DFT results

compound & space group & system & theory & result & lab value \\
\hline
YTa2Ge2 & I4/mmm & - & MACE-MPA-0 (machine-learned potential) & shear modulus (Hill average) 37.48 GPa; Young's modulus (Hill average) 102.8 GPa; elastic constant C11 156.6 GPa; elastic constant C12 150.2 GPa; elastic constant C13 90.59 GPa; elastic constant C33 224.3 GPa & - \\
monoclinic RnF3 & P21/c & - & PET-MAD-S 1.6+D3(BJ) (machine-learned potential) & shear modulus (Hill average) 10.94 GPa; Young's modulus (Hill average) 27.05 GPa; Poisson's ratio (Hill average) 0.236 & - \\
K2CaSn2S4 & C2/m & - & SevenNet-l3i5 (machine-learned potential) & shear modulus (Hill average) 8.21 GPa; Young's modulus (Hill average) 21.40 GPa; Poisson's ratio (Hill average) 0.303; longitudinal speed of sound in a polycrystal 3.236 km/s; transverse speed of sound in a polycrystal 1.721 km/s; elastic Debye temperature 179.9 K & - \\
La2CoPtC & P4/mmm & on the lattice of La2CoAuC & MACE-MPA-0 (machine-learned potential) & shear modulus (Hill average) 25.22 GPa; Young's modulus (Hill average) 68.82 GPa; elastic constant C11 134.3 GPa; elastic constant C12 56.93 GPa; elastic constant C13 38.78 GPa; elastic constant C33 237.3 GPa & - \\
Cu2Ag3 & Immm & - & EAM (force field) & shear modulus (Hill average) 34.44 GPa; Young's modulus (Hill average) 94.16 GPa; Poisson's ratio (Hill average) 0.367; longitudinal speed of sound in a polycrystal 4.103 km/s; transverse speed of sound in a polycrystal 1.881 km/s; elastic Debye temperature 253.8 K & - \\
rock-salt magnesium monoxide & - & - & PET-OMat-S (machine-learned potential) & shear modulus (Hill average) 116.5 GPa; Young's modulus (Hill average) 278.7 GPa; elastic constant C11 271.5 GPa; elastic constant C12 93.16 GPa; elastic constant C44 139.4 GPa; Poisson's ratio (Hill average) 0.196 & shear modulus 130.3 GPa (cubic), Young's modulus 310 GPa (at room temperature, on a single crystal), C11 286 GPa (single crystal, 293 K, ultrasonic), C12 95.4 GPa (single crystal, 298 K), C44 155 GPa, Poisson's ratio 0.18 (298 K) \\
rhombohedral ordered ZnS0.25Te0.75 & R3m & - & DFT-PBEsol & shear modulus (Hill average) 24.93 GPa; Young's modulus (Hill average) 64.87 GPa; elastic constant C11 92.07 GPa; elastic constant C12 37.19 GPa; elastic constant C13 32.20 GPa & - \\
monoclinic InGa3BNP4 & Cm & - & PET-MAD-S 1.6 (machine-learned potential) & shear modulus (Hill average) 58.90 GPa; Young's modulus (Hill average) 147.0 GPa; highest zone-centre vibration of the computed cell 830.6 cm⁻¹; energy of mixing from Ga4BNP4 and In4BNP4 in the Cm structure 12.95 meV/atom; Poisson's ratio (Hill average) 0.248; longitudinal speed of sound in a polycrystal 6.229 km/s & - \\
SrScAs & P4/nmm & - & PET-OMat-S (machine-learned potential) & shear modulus (Hill average) 17.67 GPa; Young's modulus (Hill average) 41.50 GPa; elastic constant C11 66.60 GPa; elastic constant C12 14.66 GPa; elastic constant C13 8.15 GPa; elastic constant C33 22.76 GPa & - \\
MgTl2Se4 & P-42m & - & DFT-PBEsol & shear modulus (Hill average) 13.99 GPa; Young's modulus (Hill average) 36.12 GPa; elastic constant C11 42.75 GPa; elastic constant C12 27.37 GPa; elastic constant C13 22.30 GPa & - \\
tetragonal CoRu2Ni2 & I4mm & - & PET-OMat-S (machine-learned potential) & shear modulus (Hill average) 110.9 GPa; Young's modulus (Hill average) 282.6 GPa; elastic constant C11 358.7 GPa; elastic constant C12 114.1 GPa; elastic constant C13 165.8 GPa; elastic constant C33 275.8 GPa & - \\
tetragonal ZrRh8 & I4/mmm & - & GFN1-xTB (tight binding) & shear modulus (Hill average) 62.26 GPa; Young's modulus (Hill average) 165.5 GPa; elastic constant C11 266.0 GPa; elastic constant C12 104.3 GPa; elastic constant C13 120.5 GPa; elastic constant C33 228.6 GPa & - \\
triclinic HgZn2Cd2STe4 & P1 & P1 ordering, 56% unlike pairs & Stillinger-Weber (force field) & shear modulus (Hill average) 21.91 GPa; Young's modulus (Hill average) 57.85 GPa; highest zone-centre vibration of the computed cell 411.9 cm⁻¹; energy relative to the C2 order 2.599 meV/atom; Poisson's ratio (Hill average) 0.320; longitudinal speed of sound in a polycrystal 3.660 km/s & - \\
LaPt2Au & P4/mmm & - & PET-OMAD-S (machine-learned potential) & shear modulus (Hill average) 26.56 GPa; Young's modulus (Hill average) 74.88 GPa; elastic constant C11 163.1 GPa; elastic constant C12 120.2 GPa; elastic constant C13 127.6 GPa; elastic constant C33 166.2 GPa & - \\
Ga5SeS4 & Immm & - & PET-OMAD-S (machine-learned potential) & shear modulus (Hill average) 25.24 GPa; Young's modulus (Hill average) 67.32 GPa; Poisson's ratio (Hill average) 0.334; longitudinal speed of sound in a polycrystal 4.454 km/s; transverse speed of sound in a polycrystal 2.224 km/s; elastic Debye temperature 283.0 K & - \\
monoclinic Sr4As3PF4 & Cm & - & PET-MAD-S 1.6 (machine-learned potential) & shear modulus (Hill average) 22.89 GPa; Young's modulus (Hill average) 60.47 GPa; highest zone-centre vibration of the computed cell 335.3 cm⁻¹; energy of mixing from SrAsF and SrPF in the Cmcm structure 1.183 meV/atom; Poisson's ratio (Hill average) 0.321; longitudinal speed of sound in a polycrystal 4.342 km/s & - \\